DFT results

Q: What does r2SCAN meta-GGA give for Zr5Y [Cm, #8]?
A: The ΔE_hull is 64 meV per atom, the atomization energy per atom is 5.36 eV per atom, the density of states at the Fermi energy is 0.67 per eV per atom, the unenhanced Sommerfeld coefficient γ is 9.42 mJ/(mol K²) and the theoretical density is 6.12 g/cc.

Q: What does r2SCAN, harmonic give for tetragonal barium peroxide (BaO2)?
A: The upper edge divided by lower edge of the lowest-frequency gap in the r2SCAN phonon spectrum (set to 1 without a gap) is 2.56, the vibrational zero-point energy at the r²SCAN level is 46.6 meV per atom and the r²SCAN-calculated S_vib at 298 K is 89.4 J/(mol K).
In experiments on it, the standard entropy is 93.1 J/(mol K) (298 K).

Q: What does r2SCAN+rVV10 give for AmMnBa3S6 [R-3c, #167]?
A: The ΔE_hull is 0.0 meV per atom, the atomization energy per atom is 4.89 eV per atom, the density of states at the Fermi energy is 0.32 per eV per atom, the unenhanced Sommerfeld coefficient γ is 8.2 mJ/(mol K²), the theoretical density is 5.29 g/cc and the formation enthalpy with spin-orbit coupling is -2.059 eV per atom.

Q: What does r2SCAN meta-GGA give for FeV2Ti8 [C2/m, #12]?
A: The ΔE_hull is 80 meV per atom, the atomization energy per atom is 4.65 eV per atom, the density of states at the Fermi energy is 0.67 per eV per atom, the unenhanced Sommerfeld coefficient γ is 17.4 mJ/(mol K²) and the theoretical density is 4.99 g/cc.

Task: estimate the r2SCAN meta-GGA result for Cr2AgSe4 [Fd-3m, #227].
Answer: CV,m at 50 K 54.6 J/(mol K), CV,m at 100 K 114.8 J/(mol K), CV,m at 200 K 154.7 J/(mol K), CV,m at 298 K 165.2 J/(mol K), CV,m at 600 K 172.2 J/(mol K) and CV,m at 1000 K 173.6 J/(mol K)

Task: estimate the r2SCAN meta-GGA result for PdNa2H4 [I4/mmm, #139].
Answer: CV,m at 50 K 29.4 J/(mol K), CV,m at 100 K 58.1 J/(mol K), CV,m at 200 K 84.0 J/(mol K), CV,m at 298 K 102.2 J/(mol K), CV,m at 600 K 135.8 J/(mol K) and CV,m at 1000 K 155.4 J/(mol K)

Task: estimate the PET-OMAD-S (machine-learned potential) result for W3Nb [P4/mmm, #123].
Answer: third-law entropy at 298.15 K 130.92 J/(mol K)

Q: What does r2SCAN+U give for epsilon-iron oxyhydroxide (FeO(OH))?
A: The CV,m at 50 K is 4.4 J/(mol K), the CV,m at 100 K is 19.2 J/(mol K), the CV,m at 200 K is 46.0 J/(mol K), the CV,m at 298 K is 60.8 J/(mol K), the CV,m at 600 K is 80.0 J/(mol K) and the CV,m at 1000 K is 88.4 J/(mol K).
In experiments on FeO(OH) (Pnma), the heat capacity is 73.88 J/(mol K) (powder, 296 K, Debye-Einstein fit to the calorimetric data of Majzlan et al.).

Task: estimate the PBEsol+DMFT result for Zn2RhCa [R3m, #160].
Answer: electronic specific heat coefficient 4.600 mJ/(mol K²)

Q: What does r2SCAN meta-GGA give for BiPd14Cr [P4/mmm, #123]?
A: The ΔE_hull is 25 meV per atom, the atomization energy per atom is 4.04 eV per atom, the density of states at the Fermi energy is 1.27 per eV per atom, the unenhanced Sommerfeld coefficient γ is 47.8 mJ/(mol K²), the theoretical density is 11.78 g/cc and the formation enthalpy with spin-orbit coupling is -0.079 eV per atom.

Q: What does r2SCAN meta-GGA give for Ga2Au2Mg [P63/mmc, #194]?
A: The ΔE_hull is 22 meV per atom, the atomization energy per atom is 3.20 eV per atom, the density of states at the Fermi energy is 0.37 per eV per atom, the unenhanced Sommerfeld coefficient γ is 4.35 mJ/(mol K²), the theoretical density is 9.44 g/cc and the formation enthalpy with spin-orbit coupling is -0.381 eV per atom.

Task: estimate the DFT (PBEsol) result for RhAuO2 [R-3m, #166].
Answer: lowest optical phonon frequency at Γ (imaginary shown as negative) 105.3 cm⁻¹, αV/3 (300 K) 5.913 ppm/°C, α⊥c(300 K) 4.728 ppm/°C, αc at room temperature 8.281 ppm/°C, Grüneisen constant γ at room temperature 1.312 and isobaric heat capacity Cp at room temperature 76.44 J/(mol K)